Simulation summary

Formula	Space group	System	Method	Enthalpy of formation [eV per atom]	measured
FeB-type TiSi	Pnma	-	HSEsol	-0.87	formation enthalpy = -145 kJ/mol (direct reaction calorimetry)
YbGaGe	P63/mmc	-	r2SCAN	-0.67	-
Rh3Pd2	R-3m	-	SevenNet-l3i5 (machine-learned potential)	0.03	-
Fe0.75Mn0.25Pd	P4/mmm	chemically disordered alloy	r2SCAN	-0.18	-